First-principles data

According to r2SCAN + spin-orbit coupling, Y2MnIr2 in Immm has a Mn orbital moment for magnetization along the c axis of 0.040 Bohr magnetons and an Ir orbital moment for magnetization along the c axis of 0.003 Bohr magnetons.
According to r²SCAN, YSc3Fe in Pm-3m has a mean-field estimate of the ordering temperature of 193 K and a ΘCW of 193 K.
According to HSE, the indium selenide InSe2 in No. 12 has a clamped-ion dielectric permittivity ε(∞) of 8.54, a refractive index of 2.92, a birefringence of 0.159, an optical reflectivity at photon energies below Eg of 0.240 and an electronic polarisability of 13.4 Å³ per formula unit.
At the HSE level, the (10-12) surface of CdZnTe2 in P3m1 (ending in half a plane of Te over Cd, from the bulk band edges) shows a surface EA of 4.2 eV.
At the r2SCAN with HSE06 band edges level, Be on B's site in Sr6ScAl(BO3)6 in R-3 shows an unpaired-spin count for q = +1 of 0.00, an unpaired-spin count for q = 0 of 1 and an unpaired-spin count for q = -1 of 0.00.
According to r²SCAN, Eu2AlTiO6 in P21/c has a DOS(EF) of 1.00 per eV per atom.
According to r²SCAN, the (110) surface of FeN in F-43m has a surface energy per unit area of 1.7 J/m².
At the GGA-PBEsol level, the zinc indium tin nitride ZnIn2SnN4 in No. 82 (cell parameters taken from ZnGa2SnN4) (remark: without LO-TO splitting) shows a highest Γ-point phonon frequency of 738 cm⁻¹.
At the GGA-PBEsol level, a manganese substitutional on ruthenium (Mn_Ru) in RuCoCu2 intermetallic in No. 123 (1/9 substitution) shows a density of states within about 0.4 eV of the Fermi energy of 1.124 states/eV per atom, a spin polarisation in the vicinity of the Fermi level of -30.64 %, a total magnetization of the cell of 20.52 Bohr magnetons and a max. atomic spin moment ms of 2.880 Bohr magnetons.
According to r²SCAN, NbV5Ga6 intermetallic in No. 10 has a Drude plasma energy ħΩ_p of 3.53 eV, an rms electron group velocity at EF of 3.74 ×10⁵ m/s, a bulk resistivity × electron mean free path of 16.2 ×10⁻¹⁶ Ω m², a min. plasma freq. of 2.61 eV, a largest principal value of ωp of 4.31 eV and a resistivity–mean free path product along the best axis of 11.0 ×10⁻¹⁶ Ω m².
According to r²SCAN, ScCo3B in Pm-3m has a Sc 3d PDOS at EF (states/eV/Sc atom) of 0.058, a Co 3d PDOS at EF (states/eV/Co atom) of 0.45 and a B 2p PDOS at EF (states/eV/B atom) of 0.052.
At the r2SCAN+rVV10 level, Cu3BeTe4 in I-42m shows an atomic volume of 24 Å³ per atom.
According to HSE, Cs2O6PbTe2 in No. 166 has a calculated VBM–CBM gap of 3.9 eV.
At the r²SCAN level, Th2Pd intermetallic in No. 140 shows a Th 6d orbital occupancy per atom of 2.9, a band center ε_6d − EF of occupied Th states of -1.65 eV, a Th 5f orbital occupancy per atom of 0.4, a band center ε_5f − EF of occupied Th states of -1.39 eV, a Pd 4d orbital occupancy per atom of 9.1 and a band center ε_4d − EF of occupied Pd states of -3.75 eV.
At the r²SCAN level, WCu2In intermetallic in No. 123 (cell parameters taken from WIr2In) shows a density of states within about 0.2 eV of the Fermi energy of 0.370 states/eV per atom, a mean Fermi velocity ⟨vF⟩ of 5.854 10⁵ m/s, a direction-averaged Drude plasma frequency of 5.299 eV, an intraband plasma energy for polarisation parallel to the basal plane of 5.417 eV, an intraband plasma frequency ωp (E ∥ c) of 5.054 eV and a (ρλ)_avg over directions of 12.82 10⁻¹⁶ Ω m².
According to MEAM (force field), CuPt4 intermetallic in No. 87 ((001) biaxial strain, ε = -0.8%) has a min. optical phonon freq. at Γ (imag. as negative) of 104.8 cm⁻¹.
At the HSE level, the strontium yttrium indium telluride Sr2YInTe5 in No. 36 shows a calculated VBM–CBM gap of 1.6 eV.
According to HSE, MgTi4O8 in F-43m has a calculated smallest direct gap of 1.40 eV.
According to r²SCAN, amorphous 74.6SnO2·13Ga2O3·12.4ZrO2 (remark: a learned potential made the glass) has a static relative permittivity εr of 14.078.
At the r2SCAN+rVV10 level, GdI3·9H2O in Pmmn shows a calculated VBM–CBM gap of 4.0 eV.
According to r²SCAN, Li2O5Si2 in No. 37 has a Fröhlich coupling constant α for electrons of 1.91, a stabilisation energy of the electron polaron of 191 meV, an electron polaron effective mass of 0.81 m₀ and a ⟨ħω_LO⟩ of 97 meV.
At the r²SCAN level, the zirconium oxide ZrO2 in No. 62 (evaluated at temperature T = 300 K) shows a cubic force at classical thermal amplitudes (% of harmonic) of 12, a percentage contribution of four-phonon processes to the scattering of heat-carrying phonons of 3 and a percent of lattice heat conduction due to interband phonon tunneling of 2.
According to r²SCAN, the plutonium ruthenium carbide PuRu3C in No. 221 has a Pu-projected spin moment magnitude from a calculation with spin-orbit coupling of 3.89 Bohr magnetons.
At the GGA-PBEsol level, the chromium antimonide CrSb2 in No. 140 shows an atomic volume of 19 Å³ per atom. Measurements on CrSb2 (Pnnm) find a volume of 22.59 Å³/atom (diffraction).
According to GGA-PBEsol, half-Heusler LuNiSb in F-43m (at 8 GPa) has a min. optical phonon freq. at Γ (imag. as negative) of 179.7 cm⁻¹, an average κL at 300 K of 18.72 W m-1 K-1 and a Tr(κL)/3 at 300 K with zero isotopic mass variance of 19.00 W m-1 K-1. Experimentally, LuNiSb (F-43m) at ambient pressure has a thermal conductivity of 5.9 W/(m K) (polycrystal, 300 K, less the electrons' part, laser flash).
According to r2SCAN+rVV10, the chromium fluoride CrF6 in No. 148 has a nearest-neighbour bond length d(Cr–F) of 1.73 Å.
At the r²SCAN level, Ca4MgZnGa2 intermetallic in No. 166 shows a nearest-neighbour bond length d(Ca–Zn) of 3.07 Å, a nearest-neighbour bond length d(Ca–Ga) of 3.13 Å and a nearest-neighbour bond length d(Ca–Mg) of 3.26 Å.
At the r²SCAN level, CaLa3Pt3 intermetallic in No. 148 shows an electric field gradient Vzz at Ca of 2.42 ×10²¹ V/m², a quadrupole asymmetry parameter for calcium of 0.00, a modulus of the calcium nuclear quadrupole coupling e²Qq/h of 2.38 MHz, a highest-frequency Ca NQR line of 0.511 MHz and an electric field gradient Vzz at La of 3.11 ×10²¹ V/m².
At the GGA-PBEsol level, the potassium lanthanum silver iodide KLaAg2I6 in No. 146 shows an elastic constant C33 of 28.99 GPa, an elastic constant C44 of 5.28 GPa, a polycrystalline Poisson's ratio ν (Hill average) of 0.405, a longitudinal sound velocity vl (polycrystalline) of 2.395 km/s, a shear sound speed (polycrystalline) of 0.958 km/s and a Debye temperature from elastic constants of 96.65 K.
According to r²SCAN, Y5NiSe4 in I4/m has a crystallographic density Dx of 5.68 g/cc.
According to r2SCAN+rVV10, AgIn2Se4 in P-42m has a Drude plasma energy ħΩ_p of 2.40 eV, an rms electron group velocity at EF of 3.17 ×10⁵ m/s, a bulk resistivity × electron mean free path of 28.4 ×10⁻¹⁶ Ω m², a min. plasma freq. of 1.32 eV, a largest principal value of ωp of 2.79 eV and a resistivity–mean free path product along the best axis of 22.0 ×10⁻¹⁶ Ω m².
At the r²SCAN level, Hf3Mn2Fe7 in R-3m shows a Hf 5d orbital occupancy per atom of 3.2, a band center ε_5d − EF of occupied Hf states of -2.31 eV, a Mn 3d orbital occupancy per atom of 5.7, a band center ε_3d − EF of occupied Mn states of -2.77 eV, a Fe 3d orbital occupancy per atom of 6.8 and a band center ε_3d − EF of occupied Fe states of -2.43 eV.